At the hybrid DFT (HSE06) level, orthorhombic O4 Rh1 Sb1 (Cmmm, no. 65) shows a theoretical least direct gap of 1.03 eV.
At the hybrid DFT (HSE06) level, rhombohedral Cd5 S1 Te4 (R3m, no. 160) shows a theoretical least direct gap of 1.17 eV.
According to hybrid DFT (HSE06), rhombohedral N6 Np1 Th3 (R-3, no. 148) has a theoretical least direct gap of 2.69 eV.
According to r²SCAN+rVV10, monoclinic Cd1 Cu1 Ga1 S3 (Cm, no. 8) has a theoretical least direct gap of 0.58 eV.
According to r²SCAN+rVV10, tetragonal At2 Na4 O1 (I4/mmm, no. 139) has a theoretical least direct gap of 2.35 eV, a theoretical band gap with spin-orbit coupling of 2.16 eV and a theoretical least direct gap with spin-orbit coupling of 2.16 eV.
According to hybrid DFT (HSE06), Na2Rh3O6 (C2/m) has a theoretical least direct gap of 0.38 eV.
According to hybrid DFT (HSE06), monoclinic Ag3 Cl7 Sn1 (Cm, no. 8) has a theoretical least direct gap of 2.45 eV, a theoretical band gap with spin-orbit coupling of 2.32 eV and a theoretical least direct gap with spin-orbit coupling of 2.43 eV.
According to r²SCAN+U, α-HfMo2O8 has a theoretical least direct gap of 3.82 eV and a theoretical band gap with spin-orbit coupling of 3.69 eV.
At the hybrid DFT (HSE06) level, monoclinic Cd1 N3 Sr1 Ta1 (Cc, no. 9) shows a theoretical least direct gap of 3.26 eV, a theoretical band gap with spin-orbit coupling of 2.95 eV, a density of 6.90 g/cm³ and an energy above competing phases of 92 meV/atom.
According to hybrid DFT (HSE06), MnSn2F6 (P-3m1) has a theoretical least direct gap of 4.13 eV and a theoretical band gap with spin-orbit coupling of 3.81 eV.
According to hybrid DFT (HSE06), rhombohedral Co4 Cu3 O7 (R3m, no. 160) has a theoretical least direct gap of 2.35 eV, a density of 6.34 g/cm³ and an energy above competing phases of 55 meV/atom.
At the hybrid DFT (HSE06) level, LiH2SI (Pmma) shows a theoretical least direct gap of 4.97 eV, a theoretical band gap with spin-orbit coupling of 4.49 eV and a theoretical least direct gap with spin-orbit coupling of 4.65 eV.
At the DFT (r2SCAN) level, monoclinic B2 Eu2 O6 Zn1 (C2/m, no. 12) shows a theoretical least direct gap of 0.42 eV.
According to hybrid DFT (HSE06), orthorhombic Bi1 O4 P1 (Pmn2_1, no. 31) has a theoretical least direct gap of 4.84 eV, a theoretical band gap with spin-orbit coupling of 3.67 eV and a theoretical least direct gap with spin-orbit coupling of 3.82 eV. Experimentally, Bi1 O4 P1 (phase not stated) has a band gap of 4.2 eV (approximate value).
According to DFT (r2SCAN), tetragonal O3 U1 (I4_1/amd, no. 141) has a theoretical least direct gap of 2.25 eV and a theoretical band gap with spin-orbit coupling of 1.84 eV. In the lab, O3 U1 (P21) shows a band gap of 2.17 eV (experimental value quoted from Idriss). In the lab, O3 U1 (phase not stated) shows a band gap of 2.3 eV.
According to r²SCANh, tetragonal Li1 O2 Sc1 (I4_1/amd, no. 141) has a theoretical least direct gap of 5.51 eV, a density of 3.45 g/cm³ and an energy above competing phases of -68 meV/atom.